Simulation summary

At the r2SCAN+rVV10 level, the N_O defect (site 1 of 4) in CoP2O7 in C2 (1 out of 21) (remark: doubtful) shows a computed maximum gap around the Fermi energy of 0.215 eV. According to rVV10, a neutral Sn interstitial in Sr2SnI6 in R-3m (36-atom cell) has a computed maximum gap around the Fermi energy of 1.228 eV and a computed energy separation between the highest filled and lowest empty states of 0.000 eV. According to r²SCAN, Cd2Zn2SSe3 in P3m1 has a computed maximum gap around the Fermi energy of 1.378 eV and a computed energy separation between the highest filled and lowest empty states of 1.378 eV. At the HSE06 level, As substituting for Se in Sr2Mn2OSe2F2 in I4/mmm (1 in 8) shows a computed maximum gap around the Fermi energy of 2.201 eV and a computed energy separation between the highest filled and lowest empty states of 0.000 eV. At the HSE06 level, Si substituting for Sb in In2Ga2As3Sb in Fmm2 (1 in 4) shows a computed maximum gap around the Fermi energy of 0.445 eV and a computed energy separation between the highest filled and lowest empty states of 0.000 eV. At the DD-PBE0 level, a neutral Cd-on-Sn antisite in Cd2SnO4 in C2/m (28-atom cell) (remark: doubtful: the moment doesn't fit the electron count, so bands are partly filled on this k-mesh) shows a computed maximum gap around the Fermi energy of 1.181 eV, a computed energy separation between the highest filled and lowest empty states of 0.000 eV, a total spin magnetic moment of the cell of 1 Bohr magnetons and a maximum site-projected spin moment of 0.154 Bohr magnetons. According to DD-RSH-CAM, Cd5SeTe4 in I-4m2 has a computed maximum gap around the Fermi energy of 1.496 eV and a computed energy separation between the highest filled and lowest empty states of 1.496 eV. Measurements on Cd5SeTe4 (alloy, F-43m) find a band gap of 1.43 eV (photoluminescence). According to B1WC, the Zr_i[0] defect in Zr2TiGeO8 in I-4 (24-atom simulation cell) has a computed maximum gap around the Fermi energy of 2.638 eV, a computed energy separation between the highest filled and lowest empty states of 1.708 eV, a total spin magnetic moment of the cell of 0.000 Bohr magnetons and a maximum site-projected spin moment of 0.847 Bohr magnetons. According to r²SCAN, a neutral S vacancy (site 3 of 5) in a sheet of Sn2PtS5Se (27-atom cell) has a computed maximum gap around the Fermi energy of 0.983 eV and a computed energy separation between the highest filled and lowest empty states of 0.983 eV. At the DSH level, the Au_Ge defect in GeS2 in I-42d (1 out of 10) (remark: doubtful: the run may have ended in a false, metastable or unconverged electronic or spin state) shows a computed maximum gap around the Fermi energy of 1.465 eV, a computed energy separation between the highest filled and lowest empty states of 0.000 eV and a maximum site-projected spin moment of 0.133 Bohr magnetons. In the lab, undoped GeS2 (phase not stated) shows a band gap of 3.4 eV. According to sX-LDA, MgCd3S3Te in Cm has a computed maximum gap around the Fermi energy of 1.000 eV and a computed energy separation between the highest filled and lowest empty states of 1.000 eV. At the HSE06 level, Al2CO in R-3m shows a computed maximum gap around the Fermi energy of 1.775 eV and a computed energy separation between the highest filled and lowest empty states of 1.775 eV. According to DD-r2SCANH, In2PAs in Pmn21 has a computed maximum gap around the Fermi energy of 0.834 eV and a computed energy separation between the highest filled and lowest empty states of 0.834 eV. At the HSE06 level, neutral antisite vanadium on the Ag sublattice in AgVF6 in P42/mcm (32-atom simulation cell) (remark: doubtful) shows a computed maximum gap around the Fermi energy of 1.914 eV. At the HSE06 level, the Si_N defect (site 2 of 2) in orthorhombic MgGeN2 (1 out of 16) shows a computed maximum gap around the Fermi energy of 1.506 eV, a computed energy separation between the highest filled and lowest empty states of 1.506 eV, a total spin magnetic moment of the cell of 1 Bohr magnetons and a maximum site-projected spin moment of 0.282 Bohr magnetons. When MgGeN2 (Pna21) is measured, the band gap is 4.28 eV (film, optical transmittance). According to optPBE-vdW, Cd3ZnS2Te2 in Pm has a computed maximum gap around the Fermi energy of 0.485 eV and a computed energy separation between the highest filled and lowest empty states of 0.485 eV.